Simulation summary

When Ca3SF3 (space group No. 148) (calculated at 600 K) is calculated with r2SCAN, the frequency below which heat is carried (50%) is 75 cm-1 and the frequency below which heat is carried (90%) is 164 cm-1.
We ran r2SCAN on B7P2As3Sb2 (space group No. 160) (under biaxial strain of +3.6% in the (11-20) plane, other dimensions fixed) and found that its mean in-plane stress, positive in tension is 10.93 GPa.
When C15b SnCu4Mg (-2% biaxial strain parallel to (001)) is calculated with r2SCAN+rVV10, the volume is 13.7 Å³ per atom.
When PtPdMg3 (space group No. 63) is calculated with r2SCAN, the interband ε2 (0.5 eV) is 78, the interband ε2 (0.75 eV) is 52, the interband ε2 (1 eV) is 32, the interband ε2 (1.25 eV) is 20, the interband ε2 (1.5 eV) is 12 and the interband ε2 (2 eV) is 8.8.
We ran r2SCAN on Pd8AuBi2 (space group C2/m) and found that its states at the Fermi level per eV per atom of its element (Pd 4d) is 0.34, its states at the Fermi level per eV per atom of its element (Au 5d) is 0.16, its states at the Fermi level per eV per atom of its element (Bi 6s) is 0.082 and its states at the Fermi level per eV per atom of its element (Bi 6p) is 0.42.
We ran r2SCAN on a (111)-oriented surface of AlMnCu2 Heusler alloy and found that its surface energy is 1.83 J/m².
When BiAlO3 (space group No. 12) (+1% biaxial strain parallel to (001)) is calculated with PBEsol, the volume is 12.2 Å³ per atom.
When chalcopyrite lithium gallium ditelluride is calculated with HSE06+D3, the theoretical least direct gap is 2.84 eV, the theoretical band gap with spin-orbit coupling is 2.16 eV, the density is 4.94 g/cm³ and the energy above competing phases is -11 meV/atom. Measurements on it find a band gap of 2.31 eV (chalcopyrite) and a band gap of 2.41 eV (chalcopyrite, single crystal, 298 K).
We ran r2SCAN+rVV10 on single-layer PbI2 contacted by Tl (0001) and found that its unrelaxed work of separation is 0.269 J/m², its spacing is 3.428 Å, its work function of the contact is 3.578 eV and its change of vacuum level on adding the sheet is 0.113 eV.
When WMoS2Se2 (space group P-6m2) is calculated with GFN1-xTB (tight binding) (remark: doubtful: it relaxed to a cell whose proportions differ from the given one's by over 8%), the mean electron effective mass is 0.83 electron masses.
We ran r2SCAN on monoclinic rubidium tantalate and found that its volume is 16.7 Å³ per atom. In experiments on it, the volume is 16.53 Å³/atom (diffraction).
We ran PBEsol on CuMn4Hf5 (space group No. 123) (ε_[110] = -2.4%, uniaxial) and found that its lattice constant a is 3.113 Å, its lattice constant c is 15.90 Å, its density is 12.68 g/cm³, its mean distance to the nearest neighbour is 2.661 Å, its shortest distance from Mn to its first shell of neighbours is 2.622 Å and its longest distance from Mn to its first shell of neighbours is 2.750 Å.
When disilver selenide (Ag2Se) (space group No. 62) is calculated with r2SCAN+SOC (remark: The undoped crystal's own electrons and holes change the coefficient by 10 μV/K or more up to 10¹⁹ per cm³ at 300 K, up to 10²⁰ at 600 K and up to 10²⁰ at 900 K, and the second set's often at heavier doping and lower temperature too. Those values hang on the gap, and on giving electrons and holes the same relaxation time. r2SCAN usually makes a gap too narrow. HSE06 gives these bands a gap of 0.28 eV), the undoped conductivity over relaxation time (a, 300 K) is 1.0 ×10¹⁸ per Ω m s, the undoped conductivity over relaxation time (a, 600 K) is 5.2 ×10¹⁸ per Ω m s, the undoped conductivity over relaxation time (a, 900 K) is 11 ×10¹⁸ per Ω m s, the undoped conductivity over relaxation time (b, 300 K) is 0.91 ×10¹⁸ per Ω m s, the undoped conductivity over relaxation time (b, 600 K) is 3.8 ×10¹⁸ per Ω m s and the undoped conductivity over relaxation time (b, 900 K) is 7.2 ×10¹⁸ per Ω m s.
We ran r2SCAN+SOC on Co3Mg2Sb (space group No. 166) and found that its orbital moments (spins along c, Co) is 0.091 μB and its orbital moments (spins along a, Co) is 0.067 μB.
When ordered Hg0.2Cd0.8Te (space group No. 160) is calculated with r2SCAN+SOC (remark: The undoped crystal's own electrons and holes change the coefficient by 10 μV/K or more up to 10¹⁸ per cm³ at 600 K and up to 10¹⁹ at 900 K, and the second set's often at heavier doping and lower temperature too. Those values, of which some even have their sign reversed, hang on the gap, and on giving electrons and holes the same relaxation time. r2SCAN usually makes a gap too narrow. HSE06 gives these bands a gap of 0.75 eV), the undoped conductivity over relaxation time (a, 300 K) is 0.00042 ×10¹⁸ per Ω m s, the undoped conductivity over relaxation time (a, 600 K) is 0.056 ×10¹⁸ per Ω m s and the undoped conductivity over relaxation time (a, 900 K) is 0.35 ×10¹⁸ per Ω m s.
We ran r2SCAN+rVV10 and r2SCAN on Cs3OCl (space group No. 62) and found that its electron Frohlich coupling is 2.72, its electron polaron binding is 83 meV, its electron polaron mass is 0.65 m_e and its mean longitudinal polar phonon is 29 meV.
When AuPd6Co (space group No. 123) is calculated with r2SCAN, the electrons per atom (filled shells, Co 3d) is 7.5, the band centre from the Fermi level (filled shells, Co 3d) is -2.72 eV, the electrons per atom (filled shells, Pd 4d) is 9.3, the band centre from the Fermi level (filled shells, Pd 4d) is -2.57 eV, the electrons per atom (filled shells, Au 5d) is 9.7 and the band centre from the Fermi level (filled shells, Au 5d) is -4.10 eV.
We ran r2SCAN on Zn2Au7Ag2 (space group No. 2) and found that its plasma frequency is 6.45 eV, its rms Fermi velocity is 10.1 ×10⁵ m/s, its resistivity times mean free path is 12.6 ×10⁻¹⁶ Ω m², its lowest plasma frequency is 5.87 eV, its highest plasma frequency is 6.96 eV and its resistivity times mean free path along best axis is 10.7 ×10⁻¹⁶ Ω m².
When OsTb6I10 (space group No. 2) is calculated with r2SCAN+rVV10, the rms displacement at 298 K (I, a) is 0.142 Å, the rms displacement at 298 K (I, b) is 0.138 Å and the rms displacement at 298 K (I, c) is 0.137 Å.
We ran r2SCAN on a (001)-oriented surface of InRuSc2 (space group No. 123) (In-terminated, with Sc beneath) and found that its work function is 3.82 eV.
We ran r2SCAN+rVV10 with HSE06 band edges on cubic ZrO2 (110)/monoclinic BiO2 (100) and found that its valence offset (film less substrate) is 0.15 eV and its conduction offset (film less substrate) is 2.84 eV.
We ran r2SCAN+rVV10 on InSr3O (space group No. 15) and found that its elastic constant (C11) is 54.6 GPa, its elastic constant (C12) is 19.2 GPa, its elastic constant (C13) is 13.2 GPa, its elastic constant (C22) is 37.0 GPa, its elastic constant (C23) is 20.7 GPa and its elastic constant (C33) is 65.6 GPa.
When Sn4AuSe2S (space group No. 10) is calculated with r2SCAN+rVV10, the field gradient Vzz (S) is 0.84 ×10²¹ V/m², the field gradient's asymmetry (S) is 0.99, the quadrupole coupling size (S) is 1.40 MHz and the highest NQR line (S) is 0.809 MHz.
When orthorhombic SrSnO3 (010) covered by orthorhombic Sr3Sn2O7 (100) is calculated with r2SCAN+rVV10, the work of separation is 3.04 J/m², the shortest distance across is 2.05 Å and the interface dipole is -1.85 eV.
When IrGaSrO5 (space group No. 15) is calculated with r2SCAN (remark: With all its spins parallel, the crystal lies 26 meV per spin above this order in r2SCAN, which is far less than in the model. So its spins don't follow the model, and none of these values can be relied on), the Neel temperature is 185 K, the mean field temperature is 292 K, the Curie Weiss temperature is -214 K, the magnon bandwidth is 119 meV, the fastest magnon speed is 52 km/s and the slowest magnon speed is 26 km/s.
When Al9Ir3Mg2 (space group No. 63) is calculated with r2SCAN, the states at the Fermi level is 0.31 per eV per atom.
We ran r2SCAN on Pt6Pd2LaCaB2 (space group No. 191) and found that its states at the Fermi level per eV per atom of its element (Ca 3d) is 0.093, its states at the Fermi level per eV per atom of its element (La 5d) is 0.19, its states at the Fermi level per eV per atom of its element (La 4f) is 0.036, its states at the Fermi level per eV per atom of its element (Pd 4d) is 0.18, its states at the Fermi level per eV per atom of its element (Pt 5d) is 0.19 and its states at the Fermi level per eV per atom of its element (B 2p) is 0.14.
When electrons in ZrMo2O8 (space group C2/c) is calculated with HSE06+SOC, the highest power factor over relaxation time (300 K) is 6.4 ×10¹⁰ W/(m K² s), the highest power factor over relaxation time (600 K) is 15 ×10¹⁰ W/(m K² s) and the highest power factor over relaxation time (900 K) is 21 ×10¹⁰ W/(m K² s).
When ZrMgN2 (space group No. 166) (calculated at 600 K) is calculated with r2SCAN, the lattice thermal conductivity within one 100 nm grain (a) is 6.7 W/(m K), the lattice thermal conductivity within one 100 nm grain (b) is 6.7 W/(m K) and the lattice thermal conductivity within one 100 nm grain (c) is 3.5 W/(m K).
We ran r2SCAN+rVV10 on C6H7N3O (space group No. 15) and found that its volume is 8.7 Å³ per atom. When it is measured, the volume is 9.13 Å³/atom (293 K, diffraction).
When Bi2Ba2O5 (space group No. 123) is calculated with HSE06, the theoretical band gap with spin-orbit coupling is 0.00 eV.
When a (110)-oriented surface of ZnCuPtTa (space group No. 216) (film 4.3 angstroms in thickness) is calculated with HSE06, the theoretical band gap is 0.00 eV.